First-principles data

1. rhombohedral AuGeP in No. 160: BEEF-vdW average volume per atom 22.8 Å³/atom
2. chalcopyrite CuAlSe2 in I-42d, +0.5% uniaxial strain along [001]: HSE06 hybrid DFT average volume per atom 21.9 Å³/atom [measured: unstrained CuAlSe2 (I-42d): volume 21.54 Å³/atom (diffraction)]
3. V2Co9Zn in P4/mmm: r2SCAN meta-GGA average volume per atom 11.1 Å³/atom
4. orthorhombic Ba2Zn4Bi3P in No. 21: HSEsol average volume per atom 25.5 Å³/atom
5. trigonal B6NP5 in No. 156: GGA-PBEsol average volume per atom 10.6 Å³/atom
6. chalcopyrite zinc tin arsenide in No. 122, spin-restricted: r2SCAN meta-GGA average volume per atom 25.3 Å³/atom [measured: ZnSnAs2 (I-42d): volume 25.04 Å³/atom (diffraction)]
7. alpha-CF4 in C2/c, at 2 GPa: DFT-LDA (remark: doubtful: the pseudopotential, basis or grid may have caused an error) average volume per atom 9.9 Å³/atom [measured: CF4 (C2/c) at ambient pressure: volume 13.32 Å³/atom (diffraction)]
8. orthorhombic LiLa2Ge6 in No. 38: r2SCAN meta-GGA average volume per atom 21.6 Å³/atom
9. trigonal ordered Mg0.25Cd0.25Hg0.5S in No. 156: GGA-PBEsol average volume per atom 24.6 Å³/atom
10. Cu2PtGa in Pmmn: r2SCAN meta-GGA average volume per atom 13.1 Å³/atom
11. rhombohedral aluminum arsenite in No. 148: optB86b-vdW average volume per atom 12.6 Å³/atom
12. SnB2TiO6 in R-3: r2SCAN meta-GGA average volume per atom 11.1 Å³/atom
13. monoclinic RePO3Cl6 in No. 14: r2SCAN+rVV10 average volume per atom 22.5 Å³/atom
14. tetragonal SrCuF4 in No. 140: HSE06 hybrid DFT average volume per atom 14.4 Å³/atom [measured: volume 14.16 Å³/atom (diffraction)]
15. wurtzite beryllium selenide in No. 186: r2SCAN meta-GGA average volume per atom 17.3 Å³/atom
16. BiCdS2Br in C2/m: r2SCAN meta-GGA average volume per atom 25.4 Å³/atom [measured: volume 24.94 Å³/atom (293 K, diffraction)]